compound & space group & system & functional & remark & result & expt. \\
\hline
SiGe (Ge content 81.25%)/Ge on Si(001) & - & - & HSE06+SOC & - & conduction band offset of the second layer with respect to the first layer 0.094 eV; valence band offset of the first layer with respect to the second layer -0.209 eV; calculated Eg(first layer) 0.571 eV; calculated Eg(second layer) 0.455 eV & - \\
Ca2Cu4AlSi3 & P-4m2 & - & r2SCAN & - & heat of formation -0.40 eV atom⁻¹ & - \\
IrRhMo2 & Pmm2 & - & r2SCAN & - & Rh-site Vzz 2.93 ×10²¹ V/m²; rhodium electric field gradient (EFG) asymmetry parameter 0.74 & - \\
Ti6WSn & Amm2 & - & r2SCAN & - & elastic stiffness constant C11 179 GPa; elastic stiffness constant C12 126 GPa; elastic stiffness constant C13 70.3 GPa; elastic stiffness constant C22 168 GPa; elastic stiffness constant C23 94.9 GPa; elastic stiffness constant C33 213 GPa & - \\
MnFeLaSi2 & I-4m2 & - & HSE06 & doubtful & lowest optical-branch frequency at the BZ center (negative for an imaginary mode) 144.6 1/cm & - \\
Sn2Au7AgSb2 & I4/mmm & - & r2SCAN & - & DOS at the Fermi level (SOC included) 0.37 per eV per atom & - \\
Sn2In3CoCa3 & P-62m & - & r2SCAN & - & net magnetization 0.00 μB/atom & - \\
P2N6H10S & P21/c & - & r2SCAN+rVV10 shifted to the HSE06 gap & - & refractive index n for 589 nm light polarised at 14° to the c axis 1.75; refractive index along the b axis at 589 nm 1.79; principal refractive index at 589 nm (31° from a) 1.79 & - \\
Y5SeS5 & C2/m & - & r2SCAN & - & L* 45; a* value 42; color parameter b* 25; chroma in the CIE L*a*b* colour space 49 & - \\
FeSi-type GaPt & - & negative charge carriers (e⁻) & r2SCAN+SOC & The undoped crystal's own electrons and holes change the coefficient by 10 μV/K or more up to 10²¹ per cm³ at 300 K, up to 10²¹ at 600 K and up to 10²¹ at 900 K, and the second set's often at heavier doping and lower temperature too. Those values, of which some even have their sign reversed, hang on the overlap, and on giving electrons and holes the same relaxation time. HSE06 gives these bands no gap & thermopower at 300 K for a doping level of 1e+18 cm⁻³ 17 uV/K; thermopower at 300 K for a doping level of 1e+19 cm⁻³ 17 uV/K; thermopower at 300 K for a doping level of 1e+20 cm⁻³ 17 uV/K; thermopower at 300 K for a doping level of 1e+21 cm⁻³ 13 uV/K & - \\
AgVTeO6 & P-31c & - & r2SCAN+SOC & The undoped crystal's own electrons and holes change the coefficient by 10 μV/K or more up to 10¹⁹ per cm³ at 300 K, up to 10²⁰ at 600 K and up to 10²¹ at 900 K, and the second set's often at heavier doping and lower temperature too. Those values, of which some even have their sign reversed, hang on the gap, and on giving electrons and holes the same relaxation time. r2SCAN usually makes a gap too narrow. HSE06 gives these bands a gap of 1.08 eV & intrinsic Seebeck coefficient at 300 K -64 uV/K; intrinsic Seebeck coefficient at 600 K -61 uV/K; intrinsic Seebeck coefficient at 900 K -57 uV/K & - \\
RhNi3Sr2Ge4 & P-4m2 & - & r2SCAN & - & NN Ni–Ge separation 2.42 Å; NN Rh–Ge separation 2.46 Å; NN Sr–Ni separation 3.20 Å & - \\
CsZnP3O9 & R3 & - & r2SCAN & - & Zn quadrupolar coupling magnitude 3.69 MHz; highest zero-field quadrupole resonance frequency of the Zn nuclei 1.11 MHz; P-site Vzz -8.44 ×10²¹ V/m²; phosphorus electric field gradient (EFG) asymmetry parameter 0.36 & - \\
Bi2Te3 & C2/m & valence-band holes & HSE06+SOC & - & maximum PF/τ at 300 K 13 ×10¹⁰ W/(m K² s); maximum PF/τ at 600 K 31 ×10¹⁰ W/(m K² s); maximum PF/τ at 900 K 44 ×10¹⁰ W/(m K² s) & - \\
Cu3Cr & Pmmn & biaxial ε∥ = -2%, (001) plane & PBEsol & - & net magnetization 0.00 μB/atom & - \\
Al3CuGd & I4mm & - & r2SCAN & - & plasma energy 4.31 eV; RMS Fermi velocity 7.33 ×10⁵ m/s; ρλ 20.7 ×10⁻¹⁶ Ω m²; minimum plasma frequency 3.62 eV; maximum plasma energy ħω_p 4.62 eV; product of bulk resistivity and mean free path (ρ0λ) along the optimal axis 19.1 ×10⁻¹⁶ Ω m² & plasma energy 3.31 eV (in the basal plane, 13 K, Drude-Lorentz fit of reflectivity) \\
Zr5Ti7O24 & P2 & - & r2SCAN & - & hole effective mass mh* at 31° from the (100) normal 1.8 m0; hole effective mass mh* at 13° to the [10−1] axis 2.1 m0; hole effective mass along the b axis 2.7 m0 & - \\
Cr23C6 & Fm-3m & (111) surface, 3 Cr termination above 3 Cr and 3 C & r2SCAN & - & surface energy averaged over both terminations 2.21 J/m2; mean surface stress (fxx + fyy)/2 (tension positive) -0.3 N/m & - \\
tetragonal W5Si3(100)/rhombohedral MgCN2(01-12) interface & - & - & r2SCAN+rVV10 with HSE06 band edges & this method failed a lab check: a barrier's change between two metals on one substrate & electron barrier height 1.72 eV; hole barrier height 3.30 eV & - \\
PbEuO2H2Br2 & Cm & - & HSE06 & - & calculated bandgap 1.72 eV & - \\
AlZrHf2N & Cmcm & - & r2SCAN & - & average QTAIM charge of Hf 1.16 e; average QTAIM charge of Zr 1.12 e; average QTAIM charge of Al -1.44 e; average QTAIM charge of N -1.98 e & - \\
Al4Zn2Ag5 & C2/m & - & r2SCAN & - & calculated bandgap 0.00 eV & - \\
CdIn4P4S & R3m & electrons & r2SCAN+SOC & - & maximum PF/τ at 300 K 1.2 ×10¹⁰ W/(m K² s); maximum PF/τ at 600 K 3.2 ×10¹⁰ W/(m K² s); maximum PF/τ at 900 K 5.7 ×10¹⁰ W/(m K² s) & - \\
ordered Sn0.5Si1.5GePbC2 & P1 & - & r2SCAN & - & density 6.476 g/cm3; mean nearest-neighbour distance 2.061 Å; unit-cell edge length a 6.035 Å; b 6.067 Å; unit-cell edge length c 6.590 Å; mean Sn–neighbor distance (4 nearest neighbors) 2.403 Å & - \\
Al2Rb3As3 & P21/m & - & r2SCAN+rVV10 & - & hole effective mass along the b axis 0.83 m0; c-axis hole effective mass 1.1 m0; hole effective mass along a* 30 m0 & - \\
LaAlP2O8 & P-3 & for T = 600 K & r2SCAN & - & κ_lat 2.0 W/(m K); lattice thermal conductivity κl in the absence of isotopic disorder 2.0 W/(m K); lattice thermal conductivity including grain-boundary scattering (100 nm grains) 1.9 W/(m K); lattice thermal diffusivity 0.65 mm²/s; isochoric heat capacity per unit volume 3.06 MJ/(m³ K); anharmonic phonon line width in % of frequency (heat-capacity-weighted average) 7.1 & - \\
SnCuTm & P63/mmc & - & r2SCAN & - & number of 5d electrons per thulium atom in filled states 2.2; barycentre of the filled part of the Tm 5d band referenced to the Fermi energy -2.60 eV; number of 3d electrons per copper atom in filled states 9.7; barycentre of the filled part of the Cu 3d band referenced to the Fermi energy -3.31 eV; number of 5s electrons per tin atom in filled states 1.3; barycentre of the filled part of the Sn 5s band referenced to the Fermi energy -8.11 eV & - \\
AlAu2Te3 & Cc & - & r2SCAN+rVV10 & - & NN Al–Te separation 2.62 Å; NN Au–Te separation 2.67 Å & - \\
AgInW2O8 & C2/c & at 600 K & r2SCAN & - & κ_lat 2.2 W/(m K); lattice thermal conductivity κl in the absence of isotopic disorder 2.2 W/(m K); lattice thermal conductivity including grain-boundary scattering (100 nm grains) 1.9 W/(m K); lattice thermal diffusivity 0.71 mm²/s; isochoric heat capacity per unit volume 3.05 MJ/(m³ K); anharmonic phonon line width in % of frequency (heat-capacity-weighted average) 4.4 & - \\
Sr8CaP6 & R-3 & - & HSE06+SOC & - & intrinsic conductivity normalised by the relaxation time τ at 600 K 3.5e-05 ×10¹⁸ per Ω m s; intrinsic conductivity normalised by the relaxation time τ at 900 K 0.0033 ×10¹⁸ per Ω m s & - \\
Mg3Se2S & Immm & valence-band holes & HSE06+SOC & - & thermopower at 300 K for a doping level of 1e+18 cm⁻³ 549 uV/K; thermopower at 300 K for a doping level of 1e+19 cm⁻³ 355 uV/K; thermopower at 300 K for a doping level of 1e+20 cm⁻³ 181 uV/K; thermopower at 300 K for a doping level of 1e+21 cm⁻³ 57 uV/K & - \\
MoTa6 & R-3m & - & r2SCAN & - & imaginary part of the dielectric constant due to interband transitions at 0.5 eV 107; imaginary part of the dielectric constant due to interband transitions at 0.75 eV 34; imaginary part of the dielectric constant due to interband transitions at 1 eV 15; imaginary part of the dielectric constant due to interband transitions at 1.25 eV 10; imaginary part of the dielectric constant due to interband transitions at 1.5 eV 9.6; imaginary part of the dielectric constant due to interband transitions at 2 eV 13 & - \\